Sr2Sb2O4BrCl (space group #6), 1 + 1 superlattice by DFT (PBEsol) → volume 21.4 Å³/atom
CuAu3In8 (space group P422) by DFT (r2SCAN) → volume 21.5 Å³/atom
CaYC4 (space group #65) by optB88-vdW → volume 14.6 Å³/atom
Au3PS4 (space group #215) by BLYP → volume 24.0 Å³/atom
LiHf2N3 (space group #63) by DFT (r2SCAN) → volume 13.4 Å³/atom
LiMgAl3TiSi2O12 (space group #4) by DFT (r2SCAN) → volume 10.7 Å³/atom
C20H20CdN2O8 (space group P-1) by r²SCAN+rVV10 → volume 9.2 Å³/atom
SrLa5F17 (space group #1) by DFT (r2SCAN) → volume 14.3 Å³/atom
NiSbF5 (space group P-1) by r²SCAN+U → volume 14.0 Å³/atom
Ti6In2N (space group #164), at 3 GPa by hybrid DFT (HSE06) → volume 15.7 Å³/atom
K2SrPbI6 (space group #225) by hybrid DFT (HSE06) → volume 52.0 Å³/atom
Re2Sb4O13 (space group #2) by r²SCAN+rVV10 → volume 15.6 Å³/atom [lab value: volume 15.76 Å³/atom (295 K, diffraction)]